Formula  Symmetry  Case  Functional  Remark  Result  experimental value
monoclinic TaSe3  P21/m  for T = 600 K  r2SCAN+rVV10  metallic, and in good metals electrons carry most of the heat; the lattice part leaves out scattering by electrons, so may be too high  lattice thermal conductivity κL of an individual 100 nm crystallite along the a axis 0.88 W/mK; intragrain lattice thermal conductivity along b for a grain size of 100 nm 4.5 W/mK; c-axis lattice thermal conductivity of a single 100 nm grain 0.88 W/mK  -
orthorhombic Pt3Rh3Cr2  Pmmm  -  r²SCAN  -  size of the spin moment per chromium atom with spin-orbit interaction included 3.01 μB  -
Ni5GaP  P4/mmm  +2% biaxial strain in the (100) plane  v2-sregTM  -  D(E) averaged from about 0.2 eV below to about 0.2 eV above EF 0.196 states/eV per atom  -
rhombohedral NiLiF3  R-3c  -  r²SCAN  -  E_form -2.59 eV/atom  -
C15 Fe2Y  Fd-3m  -  r²SCAN  -  Y 4d PDOS at EF (states/eV/Y atom) 0.76; Fe 3d PDOS at EF (states/eV/Fe atom) 0.94  -
C10H14FN5O5  P21  -  r2SCAN+rVV10  -  shortest H–O distance 0.98 angstrom; shortest H–N distance 1.01 angstrom; shortest C–H distance 1.08 angstrom; shortest C–O distance 1.24 angstrom; shortest C–N distance 1.31 angstrom; shortest C–F distance 1.40 angstrom  -
orthorhombic Fe2MgO4  Imma  -  vdW-DF-cx  -  D(E) averaged from about 0.4 eV below to about 0.4 eV above EF 0.219 states/eV per atom; spin polarization around the Fermi energy 11.21 %; max. atomic spin moment ms 3.669 μB  Fe2MgO4 (spinel, Fd-3m): ordered moment = 2.48 μB (for Fe, Fe3+ on octahedral B site, 14 mol% Mg on A sites, neutron diffraction)
orthorhombic FeNbSi  Pnma  -  r²SCAN  -  E_form -0.56 eV/atom  -
orthorhombic Al4CO4  Cmc21  uniaxial strain ε = +1.5% along [001]  GGA-PBEsol  -  lowest q = 0 optical phonon frequency ν_opt (minus sign if imaginary) 151.1 1/cm  -
AgSnO(PO4)  C2/c  at 600 K  r²SCAN  -  frequency at which the normalised accumulated lattice thermal conductivity reaches 50% 93 1/cm; frequency at which the normalised accumulated lattice thermal conductivity reaches 90% 476 1/cm  -
IrNi  Pm-3m  -  RPA@PBEsol  doubtful: it includes the strain energy of another functional's geometry  E_form 0.12 eV/atom  -
cubic SiN2  Pa-3  uniaxial strain ε = -2.4% along [001]  r2SCAN+rVV10  doubtful  hole effective mass (harmonic mean over directions) 0.716 mₑ  -
orthorhombic Ni3Pd3Mn2  Pmmm  -  SevenNet-l3i5 (machine-learned potential)  -  VRH shear modulus G 67.61 GPa; modulus of elasticity (Hill average) 175.8 GPa; polycrystalline Poisson's ratio ν (Hill average) 0.300; vL (polycrystal) 4.961 km/s; polycrystalline shear wave velocity 2.653 km/s; Debye temperature from elastic constants 374.5 K  -
monoclinic Sn2CaF6  C2/c  -  HSE06  -  calculated VBM–CBM gap 4.49 eV  -
tetragonal CuLi6F8  I4/mmm  -  r²SCAN  -  energy separation to the next valence band of the same spin 1.44 eV; splitting between the highest spin-up and highest spin-down valence states 0.72 eV  -
Cu(111)/P(010)  -  -  r2SCAN+rVV10 with HSE06 band edges  this method failed a lab check: a barrier's change between two metals on one substrate  n-type Schottky barrier 0.29 eV; p-type Schottky barrier 0.10 eV  -
tetragonal ZnZr2Mg2  I4/mmm  -  rMS-RPBEl  -  E_form -0.10 eV/atom  -
tetragonal AuCsCl3 perovskite  -  valence-band holes  r2SCAN+SOC  The undoped crystal's own electrons and holes change the coefficient by 10 μV/K or more up to 10¹⁸ per cm³ at 600 K and up to 10¹⁹ at 900 K, and the second set's often at heavier doping and lower temperature too. Those values, of which some even have their sign reversed, hang on the gap, and on giving electrons and holes the same relaxation time. r2SCAN usually makes a gap too narrow. HSE06 gives these bands a gap of 0.94 eV  Seebeck coefficient at 600 K and a carrier concentration of 1e+18 cm⁻³ 305 μV/K; Seebeck coefficient at 600 K and a carrier concentration of 1e+19 cm⁻³ 385 μV/K; Seebeck coefficient at 600 K and a carrier concentration of 1e+20 cm⁻³ 205 μV/K; Seebeck coefficient at 600 K and a carrier concentration of 1e+21 cm⁻³ 62 μV/K  -
monoclinic Mn3P2O8  P21/c  -  r2SCAN+U and HSE06  -  ion-clamped dielectric constant 2.91; lattice contribution to the permittivity ε_latt 7.32; real part of the refractive index 1.71; birefringence Δn 0.021; sub-gap reflectivity R 0.068; electronic part of the polarisability (αel) 14.6 Å³ per formula unit  -
Co2TiSn  P63/mmc  -  r2SCAN+SOC  -  spin-only saturation magnetization μ₀M_s 0.40 T  Co2TiSn (L2_1 Heusler, Fm-3m): saturation moment per atom = 0.4925 μB (5 K, SQUID magnetometry)
orthorhombic GdLaO3  Pnma  -  r²SCAN  -  V/N 15.8 Å³/atom  -
rhombohedral Sn2K2O3  -  -  r²SCAN  -  avg. Bader vol. (K) 20.4 Å³; avg. Bader vol. (Sn) 28.4 Å³; avg. Bader vol. (O) 17.1 Å³  -
orthorhombic PdRuGeSi  Pmn21  (100) slab, 9.4 Å thick film  SevenNet-l3i5 (machine-learned potential)  -  E_surf 1.27 J/m²  -
cubic PtTi6Sb  Pm-3  (312) slab  r²SCAN  -  E_surf 2.06 J/m²  -
tetragonal AlRu10Nb5B4  P4/m  -  r²SCAN  -  Im ε_inter at ħω = 0.5 eV 30; Im ε_inter at ħω = 0.75 eV 13; Im ε_inter at ħω = 1 eV 11; Im ε_inter at ħω = 1.25 eV 16; Im ε_inter at ħω = 1.5 eV 23; Im ε_inter at ħω = 2 eV 29  -
monoclinic Pd2SiS6  C2/m  -  r2SCAN+D3(BJ)  -  E_form -0.48 eV/atom  -
tetragonal Hg2Mg2Sr  I4/mmm  -  r²SCAN  -  a-axis length 4.535 angstrom; unit-cell parameter c 12.80 angstrom; density 6.780 g/cm^3; mean nearest-neighbour distance 2.996 angstrom; shortest Sr–X distance (X in the first shell) 3.519 angstrom; distance from strontium to the furthest atom in its first coordination sphere 3.922 angstrom  -
Na3GaAs2  Ibam  -  r2SCAN+rVV10  -  shortest Ga–As distance 2.53 angstrom; shortest Na–As distance 2.90 angstrom  -
Bi2FeSbO8  Cmmm  -  r²SCAN  -  Curie-Weiss temperature θCW 222 K  -
orthorhombic WOF3  Cmcm  biaxial ε∥ = +0.8%, (100) plane  rVV10  -  V/N 13.1 Å³/atom  -
C5H10Cl4N3O2P3  P-1  -  r2SCAN+rVV10  -  V/N 12.8 Å³/atom  volume = 13.27 Å³/atom (120 K, diffraction)
rutile GeO2  -  H interstitial  HSE06  -  (0/+) donor level above the valence band 3.71 eV; (0/+) donor level below the conduction band 0.02 eV  -